{"formula": "C18H10BrFNNiS10", "sg": "P1, #1", "xc": "r²SCAN+rVV10", "distance to the convex hull [meV per atom]": 264, "atomization energy per atom [eV atom⁻¹]": 4.85, "volumetric mass density [g cm⁻³]": 1.99}
{"formula": "In2RuLa6", "sg": "P-62m, #189", "xc": "DFT-r2SCAN", "In 5s orbital occupancy per atom": 1.2, "occupied In 5s band center relative to the Fermi level [eV]": -5.23, "In 5p orbital occupancy per atom": 2.1, "occupied In 5p band center relative to the Fermi level [eV]": -1.20}
{"formula": "Pb3Au2Ca3", "sg": "P-62m, #189", "xc": "DFT-r2SCAN", "principal EFG component Vzz at the Ca site [×10²¹ V/m²]": 1.38, "Ca-site field-gradient asymmetry parameter": 0.21, "modulus of the calcium nuclear quadrupole coupling e²Qq/h [MHz]": 1.36, "highest pure quadrupole resonance frequency of calcium [MHz]": 0.290, "principal EFG component Vzz at the Pb site [×10²¹ V/m²]": -25.8}
{"formula": "8H-SiC", "sg": "P63mc", "case": "Nb substituting for Si (site 2 of 4), 12.5% Nb", "xc": "DFT-r2SCAN", "calculated widest gap in the density of states around EF [eV]": 0.295, "calculated E_LUMO − E_HOMO [eV]": 0.000, "measured": "undoped SiC (8H, P63mc): band gap 2.86 eV (indirect, exciton gap)"}
{"formula": "Al2Zn3O6", "sg": "R3m, #160", "xc": "MACE-MPA-0 (machine-learned potential)", "C44 [GPa]": 54.87, "isotropic Poisson ratio (VRH)": 0.349, "longitudinal wave velocity of the polycrystalline aggregate [km s⁻¹]": 7.060, "shear sound speed (polycrystalline) [km s⁻¹]": 3.401, "Debye temperature from elastic wave velocities [K]": 513.4}
{"formula": "HfRu6P4", "sg": "P-6m2", "xc": "DFT-r2SCAN", "remark": "metallic, and in good metals electrons carry most of the heat", "bulk modulus divided by modulus of rigidity": 2.48, "P-wave velocity VP [km s⁻¹]": 6.37, "sound velocity vT (shear mode) [km s⁻¹]": 3.26, "average sound speed v_avg [km s⁻¹]": 3.66, "TD [K]": 456, "minimum lattice contribution to the thermal conductivity [W/(m K)]": 1.3}
{"formula": "cubic ScB12(110)/c-BN(110) stack", "xc": "r²SCAN+rVV10", "remark": "this method failed a lab check: work of separation", "ideal work of separation (W_sep) [J m⁻²]": 1.66}
{"formula": "Bi2YbO4Br", "sg": "P4/mmm, #123", "case": "T/K = 600", "xc": "DFT-r2SCAN", "κ_lat (a axis) [W/(m K)]": 4.6, "phonon thermal conductivity along b [W/(m K)]": 4.6, "κ_lat (c axis) [W/(m K)]": 0.82}
{"formula": "orthorhombic BaSi2", "sg": "Pnma", "case": "-2% uniaxial strain along [010]", "xc": "DFT-HSE06", "calculated minimum vertical band gap [eV]": 1.503, "measured": "BaSi2 (Pnma): smallest direct gap 1.39 eV (film, 500 nm, 295 K, direct absorption edge from photocurrent spectrum)"}
{"formula": "NiAs", "sg": "P-6m2, #187", "xc": "DFT-r2SCAN", "imaginary part of the interband dielectric function at 3 eV": 7.2, "imaginary part of the interband dielectric function at 5 eV": 11}
{"formula": "LiCrSnCl6", "sg": "P-31c", "xc": "r²SCAN+U", "electron density-of-states effective mass [m_e]": 4.3, "300 K effective density of conduction-band states NC [cm^-3]": 2.2e+20, "spacing of the two lowest conduction bands in the spin channel of the CBM [eV]": 0.02, "effective mass (holes) [m_e]": 0.63, "hole DOS effective mass [m_e]": 0.59, "effective density of states in the valence band at 300 K [cm^-3]": 1.1e+19}
{"formula": "SnTlBr5", "sg": "C2/c, #15", "xc": "r²SCAN+rVV10", "ΔEf [eV atom⁻¹]": -0.8}
{"formula": "IrNiLiF6", "sg": "P4_2nm, #102", "xc": "DFT-HSE06", "largest unsigned sphere-projected magnetic moment among nickel sites [Bohr magnetons]": 1.76}
{"formula": "BiSb3Te6", "sg": "R3m, #160", "case": "(0001)-oriented surface, Te termination above Sb, Te, Sb, Te, Te and Sb and, on the other side, Te termination above Bi", "xc": "r²SCAN+rVV10", "averaged surface energy E_surf [J m⁻²]": 0.16, "cleavage energy [meV Å⁻²]": 20.4, "mean direction-averaged surface stress (tensile positive) [N/m]": 0.2}
{"formula": "RhTaP", "sg": "P-62m, #189", "xc": "DFT-PBEsol", "lowest optical phonon frequency at Γ (imaginary shown as negative) [1/cm]": 108.1}
{"formula": "Cd4NaSbP2", "sg": "R-3m, #166", "xc": "r²SCAN+rVV10", "distance to the convex hull [meV per atom]": 12, "atomization energy per atom [eV atom⁻¹]": 2.27, "volumetric mass density [g cm⁻³]": 5.61, "SOC-corrected formation energy [eV atom⁻¹]": -0.227}
{"formula": "Al2NbSr3O9", "sg": "P-3m1, #164", "case": "neutral niobium-on-aluminum antisite (Nb_Al), calculated in a cell of 45 atoms", "xc": "DFT-r2SCAN", "DOS within ~0.4 eV of EF [states/eV per atom]": 0.241}
{"formula": "Gd6As2P3Te", "sg": "C2/m", "xc": "DFT-PBEsol", "remark": "without LO-TO splitting", "highest-frequency Γ mode without LO–TO splitting [1/cm]": 290}
{"formula": "YAt2Br", "sg": "C2/m", "xc": "r²SCAN+rVV10", "distance to the convex hull [meV per atom]": 15, "volumetric mass density [g cm⁻³]": 5.72, "SOC-corrected formation energy [eV atom⁻¹]": -1.482}
{"formula": "γ-MoC", "sg": "P-6m2, #187", "xc": "DFT-r2SCAN", "elastic compliance sum S11 + S12 at 0 K [1/TPa]": 1.27, "0 K compliance matrix element S13 [1/TPa]": -0.23, "0 K compliance matrix element S33 [1/TPa]": 1.23}
{"formula": "double perovskite La2LiSbO6", "xc": "DFT-r2SCAN", "distance to the convex hull [meV per atom]": 0.0, "atomization energy per atom [eV atom⁻¹]": 5.77, "volumetric mass density [g cm⁻³]": 6.48, "SOC-corrected formation energy [eV atom⁻¹]": -2.862}
{"formula": "betaII-MnLi2SiO4", "xc": "r²SCAN+U and HSE06", "elastic constant C11 [GPa]": 205, "elastic constant C12 [GPa]": 78.6, "elastic constant C13 [GPa]": 74.6, "elastic constant C22 [GPa]": 131, "elastic constant C23 [GPa]": 43.7, "elastic constant C33 [GPa]": 156}
{"formula": "CuCa4", "sg": "Cc, #9", "case": "zinc-on-copper substitution (Zn_Cu), 1 out of 6", "xc": "DFT-r2SCAN", "DOS within ~0.4 eV of EF [states/eV per atom]": 0.880}
{"formula": "cubic RuSi(100)/cubic BaSe(100) heterostructure", "xc": "r²SCAN+rVV10 with HSE06 band edges", "valence band offset ΔEv (positive if lower in BaSe) [eV]": 1.11, "conduction band offset ΔEc (positive if lower in BaSe) [eV]": -0.86}
{"formula": "Ti6Bi7CaO24", "sg": "P1, #1", "xc": "DFT-r2SCAN", "distance to the convex hull [meV per atom]": 15, "atomization energy per atom [eV atom⁻¹]": 5.39, "volumetric mass density [g cm⁻³]": 7.44, "SOC-corrected formation energy [eV atom⁻¹]": -2.289}
{"formula": "TiTa2Si2", "sg": "P4/mbm", "xc": "DFT-r2SCAN", "intraband plasma frequency [eV]": 2.62, "vF,rms [×10⁵ m/s]": 4.12, "bulk resistivity × electron mean free path [×10⁻¹⁶ Ω m²]": 31.4, "ωp,min [eV]": 2.42, "largest principal value of ωp [eV]": 2.99, "ρλ product along the best axis [×10⁻¹⁶ Ω m²]": 24.3}
{"formula": "Ta2ZnSr3O9", "sg": "P-3m1, #164", "xc": "DFT-r2SCAN", "elastic constant C11 [GPa]": 269, "elastic constant C12 [GPa]": 112, "elastic constant C13 [GPa]": 103, "elastic constant C33 [GPa]": 284, "elastic constant C44 [GPa]": 61.1, "elastic constant C14 [GPa]": 15.0}
{"formula": "AgTi2B2", "sg": "Cmmm, #65", "xc": "DFT-r2SCAN", "lowest optical phonon frequency at Γ (imaginary shown as negative) [1/cm]": 145.3}
{"formula": "Zr4Ta2Al3C3", "sg": "C2/c", "xc": "DFT-r2SCAN", "principal EFG component Vzz at the Ta site [×10²¹ V/m²]": 7.75, "Ta-site field-gradient asymmetry parameter": 0.31, "modulus of the tantalum nuclear quadrupole coupling e²Qq/h [MHz]": 594, "highest pure quadrupole resonance frequency of tantalum [MHz]": 126}
{"formula": "Al2Sr3Si3O12", "sg": "Ia-3d, #230", "xc": "DFT-r2SCAN", "volumetric mass density [g cm⁻³]": 4.39, "energy relative to competing phases [meV per atom]": 82, "atomization energy per atom [eV atom⁻¹]": 6.24}
{"formula": "AlCa2SrO", "sg": "P4/mmm, #123", "xc": "DFT-r2SCAN", "imaginary part of the interband dielectric function at 0.5 eV": 5.3, "imaginary part of the interband dielectric function at 0.75 eV": 3.1, "imaginary part of the interband dielectric function at 1 eV": 4.5, "imaginary part of the interband dielectric function at 1.25 eV": 4.3, "imaginary part of the interband dielectric function at 1.5 eV": 5.0, "imaginary part of the interband dielectric function at 2 eV": 9.4}
{"formula": "Mg6ZrS8", "sg": "Fm-3m", "case": "at 300 K", "xc": "DFT-r2SCAN", "frequency at which the normalised accumulated lattice thermal conductivity for 100 nm crystallites reaches 50% [1/cm]": 94, "frequency at which the normalised accumulated lattice thermal conductivity for 100 nm crystallites reaches 90% [1/cm]": 255}